indium gallium phosphide In3GaP4 (P-43m) / r2SCAN+rVV10 / ρ_calc 4.65 g/cc / ΔE vs. competing phases 18 meV/atom / cohesive energy per atom 3.52 eV per atom
intermetallic La4RuGa (C2/c) / r²SCAN / shortest La–Ru distance 2.78 Å / shortest La–Ga distance 3.17 Å
Sm3(BO3)S3 (P-1) / r²SCAN / electronic part of the relative permittivity (εel) 5.41 / ionic part of the relative permittivity 9.54 / refractive index (RI) 2.33 / optical anisotropy Δn 0.069 / sub-bandgap reflectance 0.159 / optical polarizability 24.7 Å³ per formula unit
cesium potassium mercury sulfide CsKHgS2 (Cmme) / r2SCAN+rVV10 / energy offset between the first and second valence bands 0.00 eV
orthorhombic BiSbSe3 (Pnma), selenium-on-antimony antisite (Se(Sb)), at the defect's most favorable μ limit / r2SCAN+rVV10 with HSE06 band edges / defect formation energy E^f for a mid-gap Fermi level 0.91 eV
Li2TlAsBr6 (R-3) / r2SCAN+rVV10 / effective mass of conduction electrons within the a–b plane 0.92 m0 / effective electron mass in the c direction 0.71 m0
Pt9GaSn2 (P4/mmm), 119Sn Mössbauer spectrum / r²SCAN / isomer shift (IS) at the Sn site relative to CaSnO3 or SnO2 1.44 mm/s / Sn Mössbauer ΔEQ -0.09 mm/s / Vzz(Sn) 1.05 ×10²¹ V/m² / EFG asymmetry parameter η at the Sn site 0.00
intermetallic YGa (Cmcm) / r²SCAN / magnetic moment per atom 0.13 μB/atom
amorphous (Al2O3)0.64(Y2O3)0.36 / r2SCAN+rVV10 (remark: a learned potential made the glass) / harmonic heat capacity at 500 K 0.734 J/g·K / harmonic heat capacity at 600 K 0.766 J/g·K
strontium molybdenum manganese phosphide SrMoMnP2 (I-4m2) / r²SCAN / avg. Bader vol. (Sr) 19.0 Å^3 / avg. Bader vol. (Mo) 16.7 Å^3 / avg. Bader vol. (Mn) 12.2 Å^3 / avg. Bader vol. (P) 24.2 Å^3
C15H14CoN2O4 (P-1) / r2SCAN+rVV10 / C 2p orbital occupancy per atom 2.6 / band center ε_2p − E_VBM of occupied C states -5.95 eV / O 2p orbital occupancy per atom 4.7 / band center ε_2p − E_VBM of occupied O states -4.36 eV
Ca3SbAs (Pmmn) / r2SCAN + spin-orbit coupling (remark: The undoped crystal's own electrons and holes change the coefficient by 10 μV/K or more up to 10¹⁸ per cm³ at 900 K, and the second set's often at heavier doping and lower temperature too. Those values hang on the gap, and on giving electrons and holes the same relaxation time. r2SCAN usually makes a gap too narrow. HSE06 gives these bands a gap of 1.19 eV) / intrinsic electrical conductivity divided by the relaxation time at 600 K 0.00029 ×10¹⁸ per Ω m s / intrinsic electrical conductivity divided by the relaxation time at 900 K 0.014 ×10¹⁸ per Ω m s
Y6BiTe5 (C2/m) / r2SCAN+rVV10 / Y 4d orbital occupancy per atom 2.2 / Bi 6s orbital occupancy per atom 1.6 / occupied Bi 6s band centre relative to EF -11.70 eV / Bi 6p orbital occupancy per atom 3.9 / occupied Bi 6p band centre relative to EF -3.06 eV / Te 5s orbital occupancy per atom 1.6
PbO (P212121) / HSE / calculated band-gap energy 2.78 eV; vs experiment: PbO (tetragonal alpha-PbO (litharge), P4/nmm): band gap 1.8 eV (single crystal, reflectivity)
lithium yttrium titanium sulfide Li3Y3TiS8 (R-3m) / r²SCAN / E_form -1.98 eV per atom
intermetallic Fe3Al2Sn (P-3m1) / HSE / calculated band-gap energy 0.00 eV